Computed values

* monoclinic V3Rh7 intermetallic (#12): PBEsol density of states within about 0.2 eV of the Fermi energy 0.834 states/eV per atom, Voigt–Reuss–Hill shear modulus 144.3 GPa, polycrystalline Young's modulus (Hill) 369.0 GPa, Poisson's ratio (Hill) 0.278, vL (polycrystal) 6.558 km/s, isotropic aggregate VS 3.635 km/s
* monoclinic Sr2Ni2As2N (#12), (010)-oriented surface, film 9.9 angstroms in thickness: HSE06 density of states within about 0.2 eV of the Fermi energy 0.312 states/eV per atom
* tetragonal MnPbAl2 intermetallic (#139): HISS density of states within about 0.2 eV of the Fermi energy 0.382 states/eV per atom, spin polarization near EF -8.84 %, maximum local spin moment 4.545 Bohr magnetons
* ScTi2Ru3 (P4/mmm), (101) surface, 11.7 Å film: mBEEF density of states within about 0.2 eV of the Fermi energy 0.409 states/eV per atom
* Ba2RuTaO6 (Fm-3m): LDA density of states within about 0.2 eV of the Fermi energy 0.445 states/eV per atom, spin polarization near EF -44.96 %, maximum local spin moment 0.619 Bohr magnetons
* tetragonal ordered Ba0.5Sr1.5Zn (#99): r2SCAN+SOC density of states within about 0.2 eV of the Fermi energy 0.825 states/eV per atom
* tetragonal Pd2Cu intermetallic (#139): HSE06 density of states within about 0.2 eV of the Fermi energy 0.441 states/eV per atom, ⟨vF⟩ 6.915 10⁵ m/s
* Ti5Pt (Cmmm): PBEsol density of states within about 0.2 eV of the Fermi energy 1.296 states/eV per atom
* trigonal strontium ruthenium iridium selenide SrRuIrSe6 (#149): optB88-vdW density of states within about 0.2 eV of the Fermi energy 0.589 states/eV per atom
* Ag5Sn2 (P-1), +0.8% biaxial strain in the (010) plane: TM density of states within about 0.2 eV of the Fermi energy 0.321 states/eV per atom
* Sn3SSe2Te3 (P3m1), on the lattice of Pt3SSe2Te3: r2SCAN+rVV10 (remark: doubtful) density of states within about 0.2 eV of the Fermi energy 0.311 states/eV per atom
* trigonal titanium tin tantalum sulfide TiSnTaS6 (#156), uniaxial strain ∥ [11-20]: -1%: optB88-vdW density of states within about 0.2 eV of the Fermi energy 0.305 states/eV per atom, strain energy per atom 0.809 meV atom⁻¹, longitudinal stress in uniaxial tension (+) or compression (−) -1.376 GPa
* tetragonal Ta2HfC2Si (#107): vdW-DF3-opt2 density of states within about 0.2 eV of the Fermi energy 0.383 states/eV per atom
* tetragonal MgTaCoAu intermetallic (#99): r²SCAN density of states within about 0.2 eV of the Fermi energy 0.768 states/eV per atom, ⟨vF⟩ 3.339 10⁵ m/s
* Ta4N3 (I4/mmm): HSE06 density of states within about 0.2 eV of the Fermi energy 0.235 states/eV per atom
* orthorhombic TaPd2 intermetallic (#71), +1.2% (001) biaxial strain: MS2 (remark: doubtful: the average over energy may be far from the value at the Fermi level itself, and can even change the other way) density of states within about 0.2 eV of the Fermi energy 0.603 states/eV per atom
* hexagonal Mn3Sn (#194): BEEF-vdW density of states within about 0.2 eV of the Fermi energy 0.805 states/eV per atom, spin polarization near EF -38.29 %, maximum local spin moment 3.113 Bohr magnetons [observed: ordered moment = 2.54 μB (single crystal, for Mn, single-crystal neutron diffraction at 300 K)]
* tetragonal zirconium copper germanide Zr2CuGe (#123): r²SCAN density of states within about 0.2 eV of the Fermi energy 0.713 states/eV per atom, ⟨vF⟩ 3.210 10⁵ m/s
* monoclinic Ag2HgSiSe3Te (#8), +1.5% (010) biaxial strain: PBEsol density of states within about 0.2 eV of the Fermi energy 0.065 states/eV per atom, strain energy per atom 2.715 meV atom⁻¹, average in-plane stress (tensile positive) 1.122 GPa
* tetragonal lanthanum iridium germanide LaIr4Ge6 (#121), (001)-oriented surface, film 4.5 angstroms in thickness: r²SCAN density of states within about 0.2 eV of the Fermi energy 0.446 states/eV per atom
* tetragonal calcium copper oxide CaCuO2 (#123): r²SCAN density of states within about 0.2 eV of the Fermi energy 0.172 states/eV per atom, ⟨vF⟩ 6.819 10⁵ m/s
* cubic HfRu4Pt intermetallic (#216): r²SCAN density of states within about 0.2 eV of the Fermi energy 1.501 states/eV per atom
* Ta5Mo (Cmmm), (010) surface, 6.9 Å film: r2SCAN+rVV10+SOC density of states within about 0.2 eV of the Fermi energy 1.209 states/eV per atom
* tetragonal Rb2Al2PbSn intermetallic (#99), +6.75% shear deformation between [110] and [001]: rSCAN (remark: doubtful) density of states within about 0.2 eV of the Fermi energy 0.150 states/eV per atom